Simulation summary

At the r2SCAN level, SrPd2Ga5 (Immm, no. 71) shows a ρλ along the worst axis of 21.9 ×10⁻¹⁶ Ω m².

At the HSE06 level, Zr3O (R-3c, no. 167) shows a V/N of 17.8 Å³/atom. Experiment gives Zr3O (R-3c) a volume of 17.83 Å³/atom (diffraction).

According to r2SCAN, TaVC (P3m1, no. 156) has an elastic tensor component C11 of 470 GPa, an elastic tensor component C12 of 154 GPa, an elastic tensor component C13 of 130 GPa, an elastic tensor component C33 of 480 GPa, an elastic tensor component C44 of 96.5 GPa and an elastic tensor component C14 of -43.0 GPa.

According to r2SCAN+rVV10, Cu2TiSe3 (P2_1/m, no. 11) has an elastic shear modulus of 18.8 GPa, an elastic modulus of 47.7 GPa, a Poisson ratio (ν) of 0.27, a crystal density of 5.65 g/cm³, a bulk modulus of 27.2 GPa and an elastic anisotropy (universal index) of 4.4.

According to PBEsol, InGaAlSb3 (P3m1, no. 156) has a ΔH_f of -0.09 eV per atom.

According to PET-MAD-S 1.6 (machine-learned potential), ZrIr6Al (P4/mmm, no. 123) (+1% axial strain in the [001] direction) has a ΔE vs. the undeformed cell of 1.022 meV/atom and a stress along the uniaxial loading direction (positive for tension) of 2.272 GPa.

At the r2SCAN level, the (01-12) face of corundum-type In2O3 (top layer O, then In, from the bulk band edges) shows a surface electron affinity χ of 4.74 eV. Measurements on In2O3 (Ia-3) find a surface electron affinity of 4.3 eV.

According to r2SCAN, Sc2Mg2InGa (P-6m2, no. 187) has an elastic tensor component C11 of 128 GPa, an elastic tensor component C12 of 41.5 GPa, an elastic tensor component C13 of 35.3 GPa, an elastic tensor component C33 of 111 GPa and an elastic tensor component C44 of 50.8 GPa.

At the r2SCAN level, Hf2MoRu5B2 (P4/mbm) shows a B 2p PDOS per atom integrated over occupied states of 2.5 and an occupied B 2p band centre relative to E_F of -4.50 eV.

At the r2SCAN level, MgCu4In (F-43m, no. 216) shows an interband contribution to ε_2 at 3 eV of 9.7 and an interband contribution to ε_2 at 5 eV of 4.5.

According to r2SCAN with HSE06 band edges, Ga on the P site in Ca3Ga2P4 (C2/c, no. 15) (Wyckoff site 8f, x = 0.11, y = 0.33, z = 0.48) has a double acceptor level (-1/-2) above E_v of 1.14 eV and a double acceptor level (-1/-2) below E_c of 0.54 eV.

According to r2SCAN+rVV10 and r2SCAN, Dy4Te3S4 (C2/m, no. 12) has a strongest IR peak position of 246 1/cm, an integrated molar absorption coefficient of the strongest IR band of 1513 km/mol, a total integrated IR intensity of 4131 km/mol and a highest polar LO phonon frequency of 328 1/cm.

According to r2SCAN shifted to the HSE06 gap with spin–orbit coupling, Li6BiP (R-3m, no. 166) has a calculated E_onset − E_g of 1.64 eV, a direct-transition absorption onset at α = 10 × 10⁴ cm⁻¹ of 2.73 eV, an absorption coefficient at 589 nm from direct transitions of 0.92 per μm and an ideal solar cell efficiency η (thickness L = 0.5 μm, direct absorption) of 2.6 %.

According to PBEsol, Hf2MoPd (P4/mmm, no. 123) (remark: without LO-TO splitting) has a highest phonon wavenumber at q = 0 (without LO–TO splitting) of 204 1/cm.

At the HSEsol+SOC level, a (100) film of AuGeTe4 (about 10 Å thick (on the ordered crystal's own axes), with S for the outermost Te) shows a workfunction of 6.07 eV.

According to HSE06, BaZnAsH (P3m1, no. 156) has a calculated E_g (direct) of 2.04 eV and a calculated E_gap with SO coupling of 1.77 eV.

According to r2SCAN+rVV10, Tl3GdI6 (C2) has a calculated E_g (direct) of 2.15 eV and a calculated E_gap with SO coupling of 1.80 eV.

At the PBEsol level, CaNaAuGeS4 (C2, no. 5) (-3% biaxial strain parallel to (010)) shows a harmonic average of the effective mass of holes over crystal directions of 0.804 m0, a ΔE vs. the undeformed cell of 11.35 meV/atom and an average in-plane stress (tensile positive) of -2.604 GPa.

According to r2SCAN, Ru4ZnAl5 (P4/mmm, no. 123) has a ΔH_f of -0.62 eV per atom.

According to r2SCAN+rVV10, Tl2PuBr2Cl4 (C2/m, no. 12) has a ΔH_f of -1.63 eV per atom.

At the r2SCAN level, HfGe (Pnma, no. 62) (ISPIN = 1) shows a crystal density of 11.49 g/cm³, an atomisation energy per atom of 5.81 eV per atom and a D(E_F) of 0.169 per eV per atom.

At the r2SCAN+rVV10 level, Fm-3m ZrO2(111) on F-43m BP(110) shows a work of separation per unit area of 1.82 J/m^2, a shortest distance across the interface of 1.44 Å and an interface dipole potential of -1.30 eV.

According to HSE06, ZnPtIrO6 (P-31c, no. 163) has a calculated band gap E_g of 1.18 eV.

At the a learned potential, on a structure that the potential relaxed and DFT didn't level, Y7BeIr16O48 (P31m, no. 157) shows a volume after relaxation with a machine-learning interatomic potential instead of DFT of 12.20 Å³/atom, a formation energy from a machine-learning potential on its own relaxed structure without DFT relaxation of -1.541 eV per atom and a MLP-predicted formation energy with respect to competing phases for a structure relaxed by the MLP only, without DFT of 134 meV/atom.